First-principles data

## β-TeO2 (Pbca)
HSE06 hybrid DFT results
calculated bandgap: 3.8 eV
lab value: optical gap = 3.7 eV (optical absorption)

## HfSSe/PtSSe van der Waals heterostructure
r²SCAN+rVV10 results
interlayer binding energy: 14.6 meV/Å^2
vertical distance between the layers: 3.45 angstrom
interface dipole energy: 0.0458 eV

## cubic ScAl3 (100) on rhombohedral GeTe (11-20)
r²SCAN+rVV10 results
remark: this method failed a lab check: work of separation
work of separation (WoS): 1.36 J/m2

## Li2CN2 (I4/mmm)
r2SCAN meta-GGA results
rms thermal displacement of Li atoms parallel to c at 298 K: 0.141 angstrom
root-mean-square displacement of lithium perpendicular to the c axis at 298 K: 0.121 angstrom
rms thermal displacement of C atoms parallel to c at 298 K: 0.110 angstrom
root-mean-square displacement of carbon perpendicular to the c axis at 298 K: 0.104 angstrom
rms thermal displacement of N atoms parallel to c at 298 K: 0.110 angstrom
root-mean-square displacement of nitrogen perpendicular to the c axis at 298 K: 0.123 angstrom

## ZnY4Te (Pnma)
r2SCAN meta-GGA results
N(EF): 0.78 per eV per atom

## CoNiGe (Pmc21), (100) surface, 9.4 Å film
PET-OMat-S (machine-learned potential) results
surface formation energy: 1.8 J/m2

## C40 TaSi2 (P6222), (10-10) surface
r²SCAN+rVV10 results
surface formation energy: 2.7 J/m2

## Nb2Zr2C3 (C2/m)
r2SCAN meta-GGA results
elastic constant C44: 146 GPa
elastic constant C55: 129 GPa
elastic constant C66: 162 GPa
elastic constant C15: 36.6 GPa
elastic constant C25: -11.0 GPa
elastic constant C35: 26.5 GPa